Tl$_{2}$NpI$_{2}$Br$_{4}$ (C2/m) was studied in r2SCAN+rVV10 shifted to the HSE06 gap, where its calculated absorption onset relative to the band gap equals 0.22 eV, its threshold energy for direct absorption of 10 per micrometer equals 4.09 eV, its direct-transition absorption coefficient α(589 nm) equals 0.00 per μm and its ideal solar cell efficiency η (thickness L = 0.5 μm, direct absorption) equals 7.2 %.
Sc2RuRh (P4/mmm) was studied in r2SCAN, where its Sc 3d PDOS per atom integrated over occupied states equals 1.8, its centroid of the occupied Sc 3d PDOS (E$_{F}$ = 0) equals -2.07 eV, its Ru 4d PDOS per atom integrated over occupied states equals 7.6, its centroid of the occupied Ru 4d PDOS (E$_{F}$ = 0) equals -1.79 eV, its Rh 4d PDOS per atom integrated over occupied states equals 8.4 and its centroid of the occupied Rh 4d PDOS (E$_{F}$ = 0) equals -2.44 eV.
Ca₂FeAgN (P4/mmm) was studied in r2SCAN, where its max. atomic-sphere spin moment m$_{s}$ equals 2.26 μ_B.
Within PBEsol on HSE06 bands with spin–orbit coupling, holes in zinc-blende InP (F-43m) is found to have a carrier drift mobility (300 K) of 200 cm²/(V s), a weighted mobility μ$_{w}$ at 300 K of 170 cm²/(V s), a diffusivity at 300 K of 5.2 cm²/s, a carrier momentum relaxation time τ$_{m}$ at T = 300 K of 63 fs, an acoustic-mode share of the electrical resistance to the nearest 5 per cent of 25 and a 300 K effective mass for conductivity calculations of 0.56 m_e.
Within r2SCAN with HSE06 band edges, the RhSi/Si(111) interface, with interfacial Sb (remark: this method failed its lab check) is found to have an E$_{c}$ − E$_{F}$ at the interface of 0.31 eV and an E$_{F}$ − E$_{v}$ at the interface of 0.81 eV.
In experiments on SmCo9Si4 (I4/mcm), the saturation moment per atom is 0.1085 μB (2 K, magnetisation at 6 T). SmCo9Si4 (I4/mcm) was studied in r2SCAN (remark: 4f moments left out), where its magnetic moment equals 0.7 Bohr magnetons per atom.
Li2RaGeSe4 (I-42m) (-1.6% uniaxial strain along [100]) was studied in PBEsol, where its hole effective mass (harmonic mean over directions) equals 0.768 m_e, its strain-induced change in total energy equals 0.931 meV per atom and its applied uniaxial stress (σ > 0 for tension) equals -0.704 GPa.
Se vacancy in Y2Se3 (Fddd) (site 16e at 0.37 0.12 0.12) was studied in r2SCAN+rVV10 with HSE06 band edges (remark: further charges may be stable), where its emission FWHM at 300 K for hole capture in charge state +1 equals 0.46 eV.
Mg2HgZn3Te6 (P3m1) was studied in LDA, where its atomic volume equals 30 Å3/atom.
Within r2SCAN+rVV10, tetragonal CdSiAs$_{2}$(110) grown on orthorhombic SrZnO$_{2}$(101) is found to have an ideal work of separation of 0.606 J m-2, a shortest interatomic distance across the interface of 2.24 Å and a dipole potential step across the interface of 1.18 eV.
C$_{5}$H$_{6}$N$_{2}$O$_{4}$ (P$\bar{1}$) (+1% biaxial strain in the (010) plane) was studied in DD-RSH-CAM, where its calculated band gap equals 7.6 eV.
Cs$_{2}$PdCdBr$_{6}$ (I4/mmm) was studied in LDA, where its reflectance R at λ = 589 nm equals 23.69 %, its refractive index at a wavelength of 589 nm equals 2.635, its k (589 nm) equals 0.775, its refractive index at a wavelength of 193 nm equals 2.022 and its k (193 nm) equals 0.786.
bcc Cr(111) grown on trigonal HfS$_{2}$(0001) was studied in r2SCAN+rVV10, where its shortest interatomic distance across the interface equals 2.18 Å and its dipole potential step across the interface equals -1.43 eV.
La$_{7}$Pt$_{16}$ (I$\bar{4}$2m) was studied in r2SCAN, where its density of states at the Fermi level equals 0.62 per eV per atom.
Within r2SCAN+U, Mg$_{2}$NiO$_{3}$ (C2/m) (at 300 K) is found to have a 100 × F$_{cubic}$/F$_{harmonic}$ at classical thermal displacements of 14 and a % of heat-carrying phonon scattering from 4ph processes of 5.
Within r2SCAN, LiSrBO$_{3}$ (P2$_{1}$/c) is found to have an average second-order on-site IFC of Li atoms of 75 N/m, an average second-order on-site IFC of Sr atoms of 127 N/m, an average second-order on-site IFC of B atoms of 624 N/m and an average second-order on-site IFC of O atoms of 295 N/m.
boron monoselenide (P$\bar{3}$m1) (on the lattice of BS) was studied in HSE06+D3(BJ), where its calculated minimum direct energy gap equals 4.317 eV.
Within r2SCAN, SrIrSn (C2/m) is found to have an unscreened Drude plasma frequency ħω_p of 2.89 eV, a minimum unscreened plasma energy over polarizations of 1.20 eV, a lowest plasmon energy ħω_pl of 12.25 eV, a fraction of incident sunlight absorbed by an opaque specimen of 50 %, a visible light transmittance of a 10 nm film of 32 % and a spectral width of the hyperbolic regime of 0.09 eV.
Ca$_{2}$MnTaO$_{6}$ (P$\bar{1}$) was studied in HSE06, where its calculated E$_{g}$ (direct) equals 3.00 eV and its calculated electronic band gap E$_{g}$ with SOC included equals 2.92 eV.
LaMg$_{2}$Ga$_{4}$ (Immm) was studied in r2SCAN, where its formation enthalpy equals -0.4 eV/atom.
Sb substituting for Te in CaAl2Te4 (I422) (1 in 16) was studied in PBEsol, where its total spin magnetic moment of the cell equals 0.996 μ_B and its largest atomic spin magnetic moment equals 0.222 μ_B.
Within r2SCAN, Ge(PO$_{4}$)F (Pnma) (at 600 K) is found to have a 100 × F$_{cubic}$/F$_{harmonic}$ at classical thermal displacements of 17, a % of heat-carrying phonon scattering from 4ph processes of 19 and a percentage of lattice thermal conductivity from wave-like tunnelling of 18.
Within PBEsol, FeSbO4 (I41md) (-2.4% biaxial strain in the (001) plane) is found to have a strain-induced change in total energy of 11.89 meV per atom and an average in-plane stress (tensile positive) of -7.354 GPa.
Within r2SCAN, ZrTi$_{3}$N (Pm$\bar{3}$m) is found to have a plasma frequency of 4.00 eV, an rms electron group velocity at E$_{F}$ of 3.29 ×10⁵ m/s and a ρ$_{0λ}$ product of 10.8 ×10⁻¹⁶ Ω m².